| Element | First ionization energy (eV) |
|---|---|
| yttrium (Y) | 6.22 |
| chromium (Cr) | 6.77 |
| gallium (Ga) | 6.00 |
| sulfur (S) | 10.36 |